Simulation summary

Calculations on hcp Mg (P63/mmc) with PET-OMAD-S (machine-learned potential) yield an average linear CTE at 300 K of 26.32 ppm/K, a Gruneisen gamma at 300 K of 1.611, a constant-pressure heat capacity at 300 K of 24.38 J/(mol K) and a 298.15 K entropy of 31.40 J/(mol K). When it is measured, the linear thermal expansion coefficient is 27.1 10⁻⁶/K (hcp, 293 to 473 K), the Grüneisen parameter is 1.5, the heat capacity is 24.89 J/(mol K) (hcp, 298.15 K) and the standard entropy is 32.68 J/(mol K) (298.15 K).
With PET-OMAD-S (machine-learned potential), we obtain for wurtzite aluminum nitride (AlN) (P6₃mc, hexagonal) an average linear CTE at 300 K of 3.438 ppm/K, a Gruneisen gamma at 300 K of 0.819, a constant-pressure heat capacity at 300 K of 30.76 J/(mol K) and a 298.15 K entropy of 21.12 J/(mol K). As measured, AlN (P63mc) has a linear thermal expansion coefficient of 4.3 10⁻⁶/K (wurtzite, ceramic, 298 to 673 K), a heat capacity of 30.8 J/(mol K) (ceramic, 99.9% purity, zero open porosity) and a standard entropy of 20.17 J/(mol K) (298.15 K).
Calculations on CsCl-type CaTl (Pm-3m) with DFT (LDA) yield an average linear CTE at 300 K of 18.61 ppm/K, a Gruneisen gamma at 300 K of 1.568, a constant-pressure heat capacity at 300 K of 50.54 J/(mol K) and a 298.15 K entropy of 94.08 J/(mol K).
With DFT-PBEsol, we obtain for rocksalt yttrium monoselenide (YSe) an average linear CTE at 300 K of 12.48 ppm/K, a Gruneisen gamma at 300 K of 1.875, a constant-pressure heat capacity at 300 K of 49.48 J/(mol K) and a 298.15 K entropy of 75.52 J/(mol K).
Calculations on K₄ZnAs₂ (R-3m, rhombohedral) with PET-OMAD-S (machine-learned potential) yield an average linear CTE at 300 K of 29.38 ppm/K, an α⊥c(300 K) of 40.70 ppm/K, a linear expansion coefficient α∥c at 300 K of 6.717 ppm/K, a Gruneisen gamma at 300 K of 1.197, a constant-pressure heat capacity at 300 K of 175.21 J/(mol K) and a 298.15 K entropy of 322.35 J/(mol K).
With PET-OMAD-S (machine-learned potential), we obtain for ordered Mg₀.₅Cd₀.₅Te (Cm, monoclinic) an average linear CTE at 300 K of 4.509 ppm/K, a Gruneisen gamma at 300 K of 0.430, a constant-pressure heat capacity at 300 K of 47.94 J/(mol K) and a 298.15 K entropy of 87.44 J/(mol K).
With DFT-PBE, we obtain for cubic tantalum monocarbide (TaC) an average linear CTE at 300 K of 5.973 ppm/K, a Gruneisen gamma at 300 K of 2.103, a constant-pressure heat capacity at 300 K of 38.04 J/(mol K) and a 298.15 K entropy of 43.24 J/(mol K). Experimentally, it has a linear thermal expansion coefficient of 6.3 10⁻⁶/K (B1 (NaCl), MC_x), a heat capacity of 8.76 cal/(mol K) (298.15 K, low-temperature calorimetry) and a standard entropy of 10.1 cal/(mol K) (298 K).
Calculations on Ca₆AsP₂I₃ (C2/m, monoclinic) with PET-OMAD-S (machine-learned potential) yield an average linear CTE at 300 K of 22.84 ppm/K, a Gruneisen gamma at 300 K of 1.611, a constant-pressure heat capacity at 300 K of 294.5 J/(mol K) and a 298.15 K entropy of 458.2 J/(mol K).
Calculations on B1 niobium(IV) carbide (NbC) with DFT-PBEsol yield an average linear CTE at 300 K of 5.637 ppm/K, a Gruneisen gamma at 300 K of 1.939, a constant-pressure heat capacity at 300 K of 37.54 J/(mol K) and a 298.15 K entropy of 35.18 J/(mol K). Experiment gives it a linear thermal expansion coefficient of 6.65 10⁻⁶/K (293 to 1373 K), a heat capacity of 36.86 J/(mol K) (298.15 K) and a standard entropy of 8.38 cal/(mol K) (NaCl type, 298 K).
Calculations on CaCdO₂ (P4/mmm, tetragonal) with DFT-PBEsol yield an average linear CTE at 300 K of 12.50 ppm/K, a Gruneisen gamma at 300 K of 1.774, a constant-pressure heat capacity at 300 K of 88.44 J/(mol K) and a 298.15 K entropy of 97.52 J/(mol K).
Calculations on tungsten (W) (Im-3m, cubic) with PET-OMAD-S (machine-learned potential) yield an average linear CTE at 300 K of 5.204 ppm/K, a Gruneisen gamma at 300 K of 1.829, a constant-pressure heat capacity at 300 K of 24.00 J/(mol K) and a 298.15 K entropy of 33.83 J/(mol K). When it is measured, the linear thermal expansion coefficient is 4.5 10⁻⁶/K (298 K, CRC Handbook value), the Grüneisen parameter is 1.54 (293 K), the heat capacity is 25.4 J/(mol K) (solid) and the standard entropy is 32.64 J/(mol K) (bcc, 298.15 K).
Calculations on rocksalt silver(I) chloride (AgCl) (under 2 GPa pressure) with DFT (LDA) yield an average linear CTE at 300 K of 17.64 ppm/K, a Gruneisen gamma at 300 K of 1.979, a constant-pressure heat capacity at 300 K of 49.78 J/(mol K) and a 298.15 K entropy of 88.32 J/(mol K). Experimentally, AgCl (Fm-3m) at ambient pressure has a heat capacity of 50.8 J/(mol K) (298.15 K, evaluated compilation). Experimentally, AgCl (chlorargyrite, Fm-3m) at ambient pressure has a standard entropy of 96.2 J/(mol K) (298.15 K). Experimentally, AgCl (cubic, Fm-3m) at ambient pressure has a linear thermal expansion coefficient of 30 10⁻⁶/K. Experimentally, AgCl (rock salt, Fm-3m) at ambient pressure has a Grüneisen parameter of 2.08 (300 K).
With PET-OMAD-S (machine-learned potential), we obtain for α-CsCl (Pm-3m) (at 1.5 GPa) an average linear CTE at 300 K of 34.47 ppm/K, a Gruneisen gamma at 300 K of 2.043, a constant-pressure heat capacity at 300 K of 52.06 J/(mol K) and a 298.15 K entropy of 95.42 J/(mol K). As measured, CsCl (CsCl type, Pm-3m) at ambient pressure has a linear thermal expansion coefficient of 53 10⁻⁶/K (313 K) and a Grüneisen parameter of 2.03 (298 K). As measured, CsCl (cubic, Pm-3m) at ambient pressure has a heat capacity of 52.46 J/(mol K) and a standard entropy of 101.2 J/(mol K) (298 K).
With DFT-PBEsol, we obtain for AlIn3P4 (P-43m) an average linear CTE at 300 K of 4.089 ppm/K, a Gruneisen gamma at 300 K of 0.573, a constant-pressure heat capacity at 300 K of 177.60 J/(mol K) and a 298.15 K entropy of 235.68 J/(mol K).
With DFT (LDA), we obtain for rock-salt ScS (Fm-3m) (at 7.5 GPa) an average linear CTE at 300 K of 8.403 ppm/K, a Gruneisen gamma at 300 K of 1.633, a constant-pressure heat capacity at 300 K of 44.44 J/(mol K) and a 298.15 K entropy of 47.06 J/(mol K).
With PET-OMAD-S (machine-learned potential), we obtain for rocksalt rubidium chloride (RbCl) an average linear CTE at 300 K of 37.45 ppm/K, a Gruneisen gamma at 300 K of 1.565, a constant-pressure heat capacity at 300 K of 51.62 J/(mol K) and a 298.15 K entropy of 95.90 J/(mol K). When RbCl (Fm-3m) is measured, the linear thermal expansion coefficient is 35.5 10⁻⁶/K (rocksalt, 293 K), the Grüneisen parameter is 1.439 (rock salt, 298 K), the heat capacity is 52.41 J/(mol K) (298 K) and the standard entropy is 95.9 J/(mol K) (298.15 K, evaluated compilation).
Calculations on diamond cubic silicon (Si) (under 8 GPa pressure) with PET-OMAD-S (machine-learned potential) yield an average linear CTE at 300 K of -1.133 ppm/K, a Gruneisen gamma at 300 K of -0.237, a constant-pressure heat capacity at 300 K of 19.41 J/(mol K) and a 298.15 K entropy of 20.07 J/(mol K). In experiments on Si (Fd-3m) at ambient pressure, the linear thermal expansion coefficient is 2.6 10⁻⁶/K (substrate), the heat capacity is 19.7 J/(mol K) (298 K) and the standard entropy is 18.8 J/(mol K) (298.15 K, evaluated compilation). In experiments on Si (diamond, Fd-3m) at ambient pressure, the Grüneisen parameter is 0.44.
Calculations on NaCl-type magnesium selenide (MgSe) with PET-OMAD-S (machine-learned potential) yield an average linear CTE at 300 K of 19.65 ppm/K, a Gruneisen gamma at 300 K of 1.921, a constant-pressure heat capacity at 300 K of 48.76 J/(mol K) and a 298.15 K entropy of 67.56 J/(mol K). As measured, MgSe (Fm-3m) has a heat capacity of 47.98 J/(mol K) (rock salt, 298 K) and a standard entropy of 62.76 J/(mol K) (rock salt, 298 K).
Calculations on B1 sodium fluoride (NaF) (under 3 GPa pressure) with DFT-PBEsol yield an average linear CTE at 300 K of 24.28 ppm/K, a Gruneisen gamma at 300 K of 1.471, a constant-pressure heat capacity at 300 K of 45.78 J/(mol K) and a 298.15 K entropy of 47.68 J/(mol K). In experiments on NaF (Fm-3m) at ambient pressure, the linear thermal expansion coefficient is 31.7 10⁻⁶/K (300 K), the heat capacity is 46.85 J/(mol K) (298 K) and the standard entropy is 51.46 J/(mol K) (298.15 K). In experiments on NaF (NaCl structure, Fm-3m) at ambient pressure, the Grüneisen parameter is 1.51 (from thermal data).
With PET-OMAD-S (machine-learned potential), we obtain for rock-salt NaBr (Fm-3m) an average linear CTE at 300 K of 40.78 ppm/K, a Gruneisen gamma at 300 K of 1.662, a constant-pressure heat capacity at 300 K of 51.56 J/(mol K) and a 298.15 K entropy of 86.64 J/(mol K). Measurements on it find a linear thermal expansion coefficient of 41.9 10⁻⁶/K (295 K, compiled room-temperature measurements), a Grüneisen parameter of 1.55 (NaCl structure, high-temperature limit), a heat capacity of 51.6 J/(mol K) (291 K) and a standard entropy of 86.8 J/(mol K) (298.15 K, evaluated compilation).
With DFT-PBEsol, we obtain for face-centered cubic titanium (Ti) an average linear CTE at 300 K of 8.199 ppm/K, a Gruneisen gamma at 300 K of 1.137, a constant-pressure heat capacity at 300 K of 25.05 J/(mol K) and a 298.15 K entropy of 34.56 J/(mol K). Measurements on Ti (P63/mmc) find a Grüneisen parameter of 1.2. Measurements on Ti (α, P63/mmc) find a linear thermal expansion coefficient of 8.6 10⁻⁶/K (293 K), a heat capacity of 6 cal/(mol K) (298.16 K) and a standard entropy of 7.24 cal/(mol K) (298 K).
With DFT-PBEsol, we obtain for CaMg₂Sb₂ (C2/m, monoclinic) an average linear CTE at 300 K of 14.04 ppm/K, a Gruneisen gamma at 300 K of 1.268, a constant-pressure heat capacity at 300 K of 120.10 J/(mol K) and a 298.15 K entropy of 180.55 J/(mol K).
With DFT-PBEsol, we obtain for ZrZn (Pm-3m, cubic) an average linear CTE at 300 K of 9.355 ppm/K, a Gruneisen gamma at 300 K of 1.489, a constant-pressure heat capacity at 300 K of 48.74 J/(mol K) and a 298.15 K entropy of 72.10 J/(mol K).
Calculations on ZnTe (F-43m) with DFT-PBEsol yield an average linear CTE at 300 K of 8.231 ppm/K, a Gruneisen gamma at 300 K of 0.876, a constant-pressure heat capacity at 300 K of 48.38 J/(mol K) and a 298.15 K entropy of 81.80 J/(mol K). As measured, it has a linear thermal expansion coefficient of 8.2 10⁻⁶/K (300 K), a Grüneisen parameter of 0.07 (zincblende, low-temperature limit, from thermal expansion), a heat capacity of 51 J/(mol K) (cubic, 300 K) and a standard entropy of 82.12 J/(mol K) (298 K, from fit to measured heat capacities, calorimetry).